{"compound": "Bi2MgTe4", "space_group": "R-3m", "method": "r²SCAN+rVV10", "phonon entropy at 50 K [J/(mol K)]": 66.5, "phonon entropy at 100 K [J/(mol K)]": 152.6, "phonon entropy at 200 K [J/(mol K)]": 262.5, "phonon entropy at 298 K [J/(mol K)]": 329.7, "phonon entropy at 600 K [J/(mol K)]": 450.8, "phonon entropy at 1000 K [J/(mol K)]": 539.7}
{"compound": "Na3AlF6", "space_group": "P21/c", "method": "r2SCAN", "phonon entropy at 50 K [J/(mol K)]": 16, "phonon entropy at 100 K [J/(mol K)]": 60, "phonon entropy at 200 K [J/(mol K)]": 155, "phonon entropy at 298 K [J/(mol K)]": 232, "phonon entropy at 600 K [J/(mol K)]": 389, "phonon entropy at 1000 K [J/(mol K)]": 513, "experiment": "standard entropy = 238.5 J/(mol K) (298.15 K, evaluated compilation)"}
{"compound": "magnesium cadmium selenide MgCd2Se3", "space_group": "Imm2, #44", "method": "r²SCAN+rVV10", "phonon entropy at 50 K [J/(mol K)]": 43.8, "phonon entropy at 100 K [J/(mol K)]": 99.6, "phonon entropy at 200 K [J/(mol K)]": 182.4, "phonon entropy at 298 K [J/(mol K)]": 237.6, "phonon entropy at 600 K [J/(mol K)]": 339.6, "phonon entropy at 1000 K [J/(mol K)]": 415.2}
{"compound": "MgAuF5", "space_group": "P-1", "method": "r2SCAN", "phonon entropy at 50 K [J/(mol K)]": 19.6, "phonon entropy at 100 K [J/(mol K)]": 55.3, "phonon entropy at 200 K [J/(mol K)]": 122.5, "phonon entropy at 298 K [J/(mol K)]": 175.0, "phonon entropy at 600 K [J/(mol K)]": 284.2, "phonon entropy at 1000 K [J/(mol K)]": 370.3}
{"compound": "ScGa2AlO6", "space_group": "C2/c", "method": "r2SCAN", "phonon entropy at 50 K [J/(mol K)]": 5, "phonon entropy at 100 K [J/(mol K)]": 29, "phonon entropy at 200 K [J/(mol K)]": 94, "phonon entropy at 298 K [J/(mol K)]": 156, "phonon entropy at 600 K [J/(mol K)]": 300, "phonon entropy at 1000 K [J/(mol K)]": 420}
{"compound": "rubidium arsenide RbAs", "space_group": "P2_12_12_1, #19", "method": "r²SCAN+rVV10", "phonon entropy at 50 K [J/(mol K)]": 19.6, "phonon entropy at 100 K [J/(mol K)]": 43.6, "phonon entropy at 200 K [J/(mol K)]": 74.4, "phonon entropy at 298 K [J/(mol K)]": 93.6, "phonon entropy at 600 K [J/(mol K)]": 128.0, "phonon entropy at 1000 K [J/(mol K)]": 153.4}
{"compound": "intermetallic Ta8W", "space_group": "I4/mmm, #139", "method": "r2SCAN", "phonon entropy at 50 K [J/(mol K)]": 38.7, "phonon entropy at 100 K [J/(mol K)]": 131.4, "phonon entropy at 200 K [J/(mol K)]": 265.5, "phonon entropy at 298 K [J/(mol K)]": 351.0, "phonon entropy at 600 K [J/(mol K)]": 504.9, "phonon entropy at 1000 K [J/(mol K)]": 619.2}
{"compound": "zinc beryllium telluride ZnBeTe2", "space_group": "Cm, #8", "method": "r²SCAN+rVV10", "phonon entropy at 50 K [J/(mol K)]": 19.2, "phonon entropy at 100 K [J/(mol K)]": 50.8, "phonon entropy at 200 K [J/(mol K)]": 99.6, "phonon entropy at 298 K [J/(mol K)]": 134.0, "phonon entropy at 600 K [J/(mol K)]": 199.6, "phonon entropy at 1000 K [J/(mol K)]": 249.6}
{"compound": "calcium palladium oxide Ca6PdO8", "space_group": "Fm-3m, #225", "method": "r2SCAN", "phonon entropy at 50 K [J/(mol K)]": 9, "phonon entropy at 100 K [J/(mol K)]": 51, "phonon entropy at 200 K [J/(mol K)]": 174, "phonon entropy at 298 K [J/(mol K)]": 284, "phonon entropy at 600 K [J/(mol K)]": 518, "phonon entropy at 1000 K [J/(mol K)]": 702}
{"compound": "neodymium palladium sulfide NdPd3S4", "space_group": "Pm-3n, #223", "method": "r2SCAN", "phonon entropy at 50 K [J/(mol K)]": 30.4, "phonon entropy at 100 K [J/(mol K)]": 87.2, "phonon entropy at 200 K [J/(mol K)]": 184.8, "phonon entropy at 298 K [J/(mol K)]": 254.4, "phonon entropy at 600 K [J/(mol K)]": 387.2, "phonon entropy at 1000 K [J/(mol K)]": 487.2}
{"compound": "SrMn2AsP", "space_group": "I4mm, #107", "method": "r2SCAN", "phonon entropy at 50 K [J/(mol K)]": 19.0, "phonon entropy at 100 K [J/(mol K)]": 59.0, "phonon entropy at 200 K [J/(mol K)]": 125.0, "phonon entropy at 298 K [J/(mol K)]": 170.0, "phonon entropy at 600 K [J/(mol K)]": 254.0, "phonon entropy at 1000 K [J/(mol K)]": 317.0}
{"compound": "SrLaGaO4", "space_group": "I4mm", "method": "r2SCAN", "phonon entropy at 50 K [J/(mol K)]": 11.9, "phonon entropy at 100 K [J/(mol K)]": 45.5, "phonon entropy at 200 K [J/(mol K)]": 112.7, "phonon entropy at 298 K [J/(mol K)]": 166.6, "phonon entropy at 600 K [J/(mol K)]": 276.5, "phonon entropy at 1000 K [J/(mol K)]": 362.6}
{"compound": "alpha-NaAlO2", "space_group": "R-3m, #166", "method": "r2SCAN", "phonon entropy at 50 K [J/(mol K)]": 0.8, "phonon entropy at 100 K [J/(mol K)]": 6.8, "phonon entropy at 200 K [J/(mol K)]": 30.4, "phonon entropy at 298 K [J/(mol K)]": 55.2, "phonon entropy at 600 K [J/(mol K)]": 113.2, "phonon entropy at 1000 K [J/(mol K)]": 161.2, "experiment": "NaAlO2 (Pna21): standard entropy = 70.7 J/(mol K) (298 K)"}
{"compound": "Cu2Ga2TeS3", "space_group": "C2, #5", "method": "r2SCAN", "phonon entropy at 50 K [J/(mol K)]": 30.4, "phonon entropy at 100 K [J/(mol K)]": 89.6, "phonon entropy at 200 K [J/(mol K)]": 188.8, "phonon entropy at 298 K [J/(mol K)]": 258.4, "phonon entropy at 600 K [J/(mol K)]": 392.0, "phonon entropy at 1000 K [J/(mol K)]": 492.8}
{"compound": "hafnium oxide HfO2", "space_group": "Pca2_1, #29", "method": "r2SCAN", "phonon entropy at 50 K [J/(mol K)]": 3.3, "phonon entropy at 100 K [J/(mol K)]": 13.5, "phonon entropy at 200 K [J/(mol K)]": 36.0, "phonon entropy at 298 K [J/(mol K)]": 56.4, "phonon entropy at 600 K [J/(mol K)]": 100.8, "phonon entropy at 1000 K [J/(mol K)]": 137.1, "experiment": "HfO2 (phase not stated): standard entropy = 14.18 cal/(mol K) (298 K)"}
{"compound": "cesium sodium tin phosphide Cs3Na2SnP3", "space_group": "Cmce, #64", "method": "r²SCAN+rVV10", "phonon entropy at 50 K [J/(mol K)]": 67.5, "phonon entropy at 100 K [J/(mol K)]": 155.7, "phonon entropy at 200 K [J/(mol K)]": 283.5, "phonon entropy at 298 K [J/(mol K)]": 366.3, "phonon entropy at 600 K [J/(mol K)]": 519.3, "phonon entropy at 1000 K [J/(mol K)]": 633.6}
{"compound": "Sr2MnMoO6", "space_group": "P21/c", "method": "r²SCAN+U", "phonon entropy at 50 K [J/(mol K)]": 18, "phonon entropy at 100 K [J/(mol K)]": 65, "phonon entropy at 200 K [J/(mol K)]": 159, "phonon entropy at 298 K [J/(mol K)]": 234, "phonon entropy at 600 K [J/(mol K)]": 389, "phonon entropy at 1000 K [J/(mol K)]": 511}
{"compound": "thallium scandium fluoride TlSc2F7", "space_group": "Cmmm, #65", "method": "r2SCAN", "phonon entropy at 50 K [J/(mol K)]": 37, "phonon entropy at 100 K [J/(mol K)]": 95, "phonon entropy at 200 K [J/(mol K)]": 198, "phonon entropy at 298 K [J/(mol K)]": 277, "phonon entropy at 600 K [J/(mol K)]": 437, "phonon entropy at 1000 K [J/(mol K)]": 561}
{"compound": "Y2SiCl2", "space_group": "P-3m1, #164", "method": "r²SCAN+rVV10", "phonon entropy at 50 K [J/(mol K)]": 13.0, "phonon entropy at 100 K [J/(mol K)]": 50.5, "phonon entropy at 200 K [J/(mol K)]": 115.5, "phonon entropy at 298 K [J/(mol K)]": 160.5, "phonon entropy at 600 K [J/(mol K)]": 244.5, "phonon entropy at 1000 K [J/(mol K)]": 307.5}
{"compound": "Ba2LaAsO6", "space_group": "Fm-3m, #225", "method": "r2SCAN", "phonon entropy at 50 K [J/(mol K)]": 24, "phonon entropy at 100 K [J/(mol K)]": 78, "phonon entropy at 200 K [J/(mol K)]": 173, "phonon entropy at 298 K [J/(mol K)]": 248, "phonon entropy at 600 K [J/(mol K)]": 403, "phonon entropy at 1000 K [J/(mol K)]": 526}
{"compound": "Ba3ErRu2O9", "space_group": "P63/mmc", "method": "r2SCAN", "phonon entropy at 50 K [J/(mol K)]": 36, "phonon entropy at 100 K [J/(mol K)]": 116, "phonon entropy at 200 K [J/(mol K)]": 260, "phonon entropy at 298 K [J/(mol K)]": 374, "phonon entropy at 600 K [J/(mol K)]": 606, "phonon entropy at 1000 K [J/(mol K)]": 790}
{"compound": "enargite-type Cu3PSe4", "method": "r2SCAN", "phonon entropy at 50 K [J/(mol K)]": 38.4, "phonon entropy at 100 K [J/(mol K)]": 106.4, "phonon entropy at 200 K [J/(mol K)]": 213.6, "phonon entropy at 298 K [J/(mol K)]": 285.6, "phonon entropy at 600 K [J/(mol K)]": 420.8, "phonon entropy at 1000 K [J/(mol K)]": 521.6}
{"compound": "Bi2CoSnO6", "space_group": "P21/c", "method": "r²SCAN+U", "phonon entropy at 50 K [J/(mol K)]": 28, "phonon entropy at 100 K [J/(mol K)]": 80, "phonon entropy at 200 K [J/(mol K)]": 177, "phonon entropy at 298 K [J/(mol K)]": 254, "phonon entropy at 600 K [J/(mol K)]": 412, "phonon entropy at 1000 K [J/(mol K)]": 536}
{"compound": "MgFeTeO6", "space_group": "P312", "method": "r²SCAN+U", "phonon entropy at 100 K [J/(mol K)]": 29.7, "phonon entropy at 200 K [J/(mol K)]": 90.0, "phonon entropy at 298 K [J/(mol K)]": 147.6, "phonon entropy at 600 K [J/(mol K)]": 278.1, "phonon entropy at 1000 K [J/(mol K)]": 387.0}
{"compound": "OsF6", "space_group": "Pnma", "method": "r²SCAN+rVV10", "phonon entropy at 50 K [J/(mol K)]": 30.1, "phonon entropy at 100 K [J/(mol K)]": 70.0, "phonon entropy at 200 K [J/(mol K)]": 138.6, "phonon entropy at 298 K [J/(mol K)]": 190.4, "phonon entropy at 600 K [J/(mol K)]": 297.5, "phonon entropy at 1000 K [J/(mol K)]": 382.9, "experiment": "OsF6 (cubic, Im-3m): standard entropy = 246 J/(mol K) (298 K)"}
{"compound": "BaAg2SiTe2Se2", "space_group": "C2, #5", "method": "r²SCAN+rVV10", "phonon entropy at 50 K [J/(mol K)]": 84.0, "phonon entropy at 100 K [J/(mol K)]": 173.6, "phonon entropy at 200 K [J/(mol K)]": 289.6, "phonon entropy at 298 K [J/(mol K)]": 364.0, "phonon entropy at 600 K [J/(mol K)]": 500.0, "phonon entropy at 1000 K [J/(mol K)]": 600.8}
{"compound": "RbGeBr3", "space_group": "Pna2_1, #33", "method": "r²SCAN+rVV10", "phonon entropy at 50 K [J/(mol K)]": 63.5, "phonon entropy at 100 K [J/(mol K)]": 128.5, "phonon entropy at 200 K [J/(mol K)]": 207.5, "phonon entropy at 298 K [J/(mol K)]": 256.0, "phonon entropy at 600 K [J/(mol K)]": 342.0, "phonon entropy at 1000 K [J/(mol K)]": 405.5}
{"compound": "sodium cadmium vanadium oxide NaCdVO4", "space_group": "Cmcm, #63", "method": "r2SCAN", "phonon entropy at 50 K [J/(mol K)]": 14.7, "phonon entropy at 100 K [J/(mol K)]": 49.7, "phonon entropy at 200 K [J/(mol K)]": 114.1, "phonon entropy at 298 K [J/(mol K)]": 164.5, "phonon entropy at 600 K [J/(mol K)]": 269.5, "phonon entropy at 1000 K [J/(mol K)]": 354.2}
{"compound": "potassium magnesium vanadium oxide K2MgV2O7", "space_group": "P4_2/mnm, #136", "method": "r2SCAN", "phonon entropy at 50 K [J/(mol K)]": 32, "phonon entropy at 100 K [J/(mol K)]": 92, "phonon entropy at 200 K [J/(mol K)]": 199, "phonon entropy at 298 K [J/(mol K)]": 282, "phonon entropy at 600 K [J/(mol K)]": 458, "phonon entropy at 1000 K [J/(mol K)]": 601}
{"compound": "half-Heusler LiGaSi", "method": "r2SCAN", "phonon entropy at 50 K [J/(mol K)]": 4.8, "phonon entropy at 100 K [J/(mol K)]": 18.3, "phonon entropy at 200 K [J/(mol K)]": 48.6, "phonon entropy at 298 K [J/(mol K)]": 72.9, "phonon entropy at 600 K [J/(mol K)]": 121.2, "phonon entropy at 1000 K [J/(mol K)]": 158.7}
{"compound": "copper manganese oxide CuMnO3", "space_group": "P-1, #2", "method": "r²SCAN+U", "phonon entropy at 50 K [J/(mol K)]": 3.0, "phonon entropy at 100 K [J/(mol K)]": 15.5, "phonon entropy at 200 K [J/(mol K)]": 49.0, "phonon entropy at 298 K [J/(mol K)]": 81.5, "phonon entropy at 600 K [J/(mol K)]": 155.0, "phonon entropy at 1000 K [J/(mol K)]": 215.0}
{"compound": "magnesium cobalt iridium boride Mg2CoIr5B2", "space_group": "P4/mbm, #127", "method": "r2SCAN", "phonon entropy at 50 K [J/(mol K)]": 25, "phonon entropy at 100 K [J/(mol K)]": 87, "phonon entropy at 200 K [J/(mol K)]": 198, "phonon entropy at 298 K [J/(mol K)]": 279, "phonon entropy at 600 K [J/(mol K)]": 440, "phonon entropy at 1000 K [J/(mol K)]": 564}